C10H6Te2 (P-1) ((001) plane strained biaxially by -3.6%) was studied in HSE06+D3, where its calculated smallest direct gap equals 2.787 eV. Within r2SCAN+rVV10, CeAuSb (P63/mmc) is found to have a volume of 26.0 Å³/atom. In experiments on it, the volume is 25.56 Å³/atom (295 K, diffraction). KNa2BiBr6 (R3) was studied in r2SCAN shifted to the HSE06 gap + SOC, where its onset of direct absorption at 1 per μm equals 3.34 eV, its calculated onset above band gap equals 0.02 eV, its onset of direct absorption at 10 per μm equals 3.36 eV, its direct absorption at 589 nm equals 0.00 per μm and its efficiency of an ideal solar cell 0.5 μm thick by direct absorption equals 2.0 %. Within G0W0@PBE, orthorhombic zinc germanium nitride (at the r2SCAN geometry) is found to have a calculated band gap of 3.25 eV. In the lab, it shows a band gap of 3.2 eV (powder, diffuse reflectance at room temperature).